## ZnTa2O6 [C2], +1.2% biaxial strain in the (001) plane
DFT-HSE06 results
calculated minimum direct energy gap: 5.614 eV
expt.: unstrained ZnTa2O6 (Pbcn): band gap = 4.36 eV

## orthorhombic GeS(001) on a monoclinic Ba$_3$As$_{14}$(010) substrate, coincidence cell 2
r2SCAN+rVV10 results
work of separation: 0.429 J m-2
shortest interatomic distance across the interface: 2.54 Å
interfacial dipole shift: -0.100 eV

## LaSbS$_2$F$_2$ [#31]
DFT-PBEsol results
volume per atom: 19 Å³ per atom

## V$_2$GaO$_6$ [#8]
r2SCAN+U results
remark: has imaginary modes; without LO-TO splitting
highest-frequency Γ mode without LO–TO splitting: 989 cm-1

## AgCuAl₂Te₄ [I4̄2m], V(Cu), at the defect's most favorable μ limit
r2SCAN+rVV10 with HSE06 band edges results
defect formation energy at mid-gap: -0.32 eV

## cubic zinc peroxide, electrons as charge carriers
r2SCAN + spin-orbit coupling results
thermopower at room temperature for a doping level of 1e+18 cm⁻³: -775 μV K⁻¹
thermopower at room temperature for a doping level of 1e+19 cm⁻³: -576 μV K⁻¹
thermopower at room temperature for a doping level of 1e+20 cm⁻³: -378 μV K⁻¹
thermopower at room temperature for a doping level of 1e+21 cm⁻³: -181 μV K⁻¹

## CuCoZr$_6$ [#139]
DFT-r2SCAN results
reflectance at 450 nm: 54 %
reflectance at 550 nm: 58 %
reflectance at 633 nm: 63 %
reflectance at 650 nm: 63 %

## SnPd$_2$La$_2$(100) surface [#127], 3.9 Å film
r2SCAN+SOC results
remark: doubtful
density of states N(E) averaged over approximately E$_F$ ± 0.2 eV: 0.910 states/eV per atom

## Cd4Al6O12S [I-43m], electrons
r2SCAN + spin-orbit coupling results
thermopower at 900 K for a doping level of 1e+18 cm⁻³: -519 μV K⁻¹
thermopower at 900 K for a doping level of 1e+19 cm⁻³: -323 μV K⁻¹
thermopower at 900 K for a doping level of 1e+20 cm⁻³: -144 μV K⁻¹

## KBaCuH4 [P21/m]
DFT-r2SCAN results
V$_{zz}$ at the K nucleus: -2.14 ×10²¹ V/m²
K-site field-gradient asymmetry parameter: 0.18
absolute value of eQV_zz/h at the potassium nucleus: 3.12 MHz
highest K NQR frequency: 1.57 MHz
V$_{zz}$ at the Ba nucleus: -5.41 ×10²¹ V/m²
Ba-site field-gradient asymmetry parameter: 0.65

## Mn$_3$Na$_6$Br$_{14}$ [#143]
r2SCAN+U+rVV10 results
magnetization: 0.22 T

## LaNbO4 [P2/c], on the lattice of LuNbO4
DFT (LDA) results
calculated minimum direct energy gap: 3.785 eV
expt.: unstrained LaNbO4 (monoclinic fergusonite, C2/c): band gap = 4.35 eV (powder, UV-vis diffuse reflectance)

## YScInN3 [I4mm], -0.8% biaxial strain in the (001) plane
PET-OMat-S (machine-learned potential) results
E$_{strain}$: 1.270 meV per atom
average in-plane normal stress (+ tensile, − compressive): -1.959 GPa

## Zn$_2$Ti$_3$O [#213]
DFT-r2SCAN results
ΔE$_f$: -1.2 eV atom⁻¹

## BiRuSe [P21/c], N on Se's site
DFT-HSE06 results
remark: further charges may be stable
(0/+1) donor level above the valence band: 0.35 eV
(0/+1) donor level below the conduction band: 0.59 eV
(-1/0) acceptor level above the valence band: 0.64 eV
(-1/0) acceptor level below the conduction band: 0.30 eV

## D03 triiron aluminide, -1% biaxial strain in the (001) plane
MEAM (force field) results
E$_{strain}$: 1.579 meV per atom
average in-plane normal stress (+ tensile, − compressive): -2.052 GPa

## trimethylamine borane (C$_3$H$_{12}$BN) [#160], at 3 GPa
HSE06+D3 results
electron effective mass m*: 1.41 mₑ

## InGeSe [#166], phosphorus at the selenium position, in the growth that favours it most
r2SCAN+rVV10 with HSE06 band edges results
defect formation energy at mid-gap: 0.79 eV

## TaBaSbO$_6$ [#163], at 300 K
DFT-r2SCAN results
median heat-carrier speed in the most thermally conductive direction: 2.1 km/s
median τ$_{ph}$ (heat carriers, highest-κ direction): 9.4 ps

## cadmium diarsenide (CdAs$_2$) [#33], (100) surface plane, 10.3 Å film
HISS results
calculated band gap E$_g$: 1.9 eV
expt.: bulk CdAs2 (tetragonal, I4122): band gap = 1.0 eV

## TlPd$_3$K$_2$ [#166]
DFT-r2SCAN results
number of 6p electrons per thallium atom in filled states: 2.0
mean energy of the filled thallium 6p states measured from the Fermi level: -2.37 eV

## CrI$_2$Cl [#12]
r2SCAN+U+rVV10 results
net spin moment: 0.8 μB per atom

## CrPd12Au3 [P4/mmm]
DFT-r2SCAN results
average Bader volume per Cr atom: 10.5 Å³
average Bader volume per Pd atom: 15.3 Å³
average Bader volume per Au atom: 17.2 Å³

## Ga$_6$InAl$_3$P$_{10}$ [#1]
DFT-HSE06 results
volume per atom: 21 Å³ per atom